First-principles data

According to SG4, Sc3Pd2Ni [P4/mmm] has a lowest Γ-point phonon frequency excluding acoustic modes (imaginary reported as negative) of 80.73 cm-1.
According to SCAN+rVV10, Ca2VO4 [I-42d] (spins ferromagnetic) has a maximum local spin moment of 0.901 Bohr magnetons and a median optical transition energy of 7.646 eV.
At the HSE06 + spin-orbit coupling level, n-type conduction in ordered In₀.₇₅Al₀.₂₅Sb [P-43m] shows a thermopower at 900 K for a doping level of 1e+18 cm⁻³ of -300 μV K⁻¹, a thermopower at 900 K for a doping level of 1e+19 cm⁻³ of -192 μV K⁻¹ and a thermopower at 900 K for a doping level of 1e+20 cm⁻³ of -152 μV K⁻¹.
According to DFT (PBEsol), Ni₂SiO₄ [Fd-3m] (+1.5% (111) biaxial strain) has a mean atomic volume of 9.3 Å³ per atom. When unstrained Ni2SiO4 (Fd-3m) is measured, the volume is 9.30 Å³/atom (293 K, diffraction).
At the hybrid DFT (HSE06) level, K4NaF6 [R-3c] shows a calculated energy gap for one spin direction of 9.06 eV.
According to vdW-DF-cx, Os2O3Br4 [Pmmm] has a density of 6.72 g/cm^3, a formation energy with respect to competing phases of 5 meV atom⁻¹ and an electronic density of states at the Fermi level N(EF) of 0.67 per eV per atom.
According to DFT (r2SCAN), YPt₂Sn [P6₃/mmc] has a shear modulus of elasticity of 54.1 GPa, a Young modulus of 144 GPa, a Poisson's ratio ν of 0.33, a density of 12.3 g/cm^3, a bulk modulus B of 139 GPa and a universal anisotropy factor AU of 0.09.
According to hybrid DFT (HSE06), RbMnICl₆ [Cm] has a calculated Eg of 1.25 eV.
At the DFT (r2SCAN) level, YAgGe₂ [P2₁/m] shows an Y-4d N(EF) per eV per Y atom of 0.26, an Ag-4d N(EF) per eV per Ag atom of 0.041, a Ge-4s N(EF) per eV per Ge atom of 0.027 and a Ge-4p N(EF) per eV per Ge atom of 0.18.
According to r²SCAN+rVV10, NbS2Br2 [C2/m] (at 600 K) has a phonon thermal conductivity of 2.3 W/m-K, a lattice contribution to thermal conductivity in the isotopically pure limit of 2.3 W/m-K, a lattice thermal conductivity κL for 100 nm grains of 1.8 W/m-K, a lattice contribution to the thermal diffusivity of 1.4 mm²/s, a CV of 1.65 MJ/(m³ K) and a heat-capacity-weighted phonon–phonon linewidth in per cent of frequency of 3.3.
According to DFT (r2SCAN), Mo₃Sb₇ [Im-3m] has a formation energy per atom of 0.00 eV/atom.
At the DFT (r2SCAN) level, Sc₄Ag₂ZnIn [R-3m] shows a worst-axis ρ0λ of 15.1 ×10⁻¹⁶ Ω m².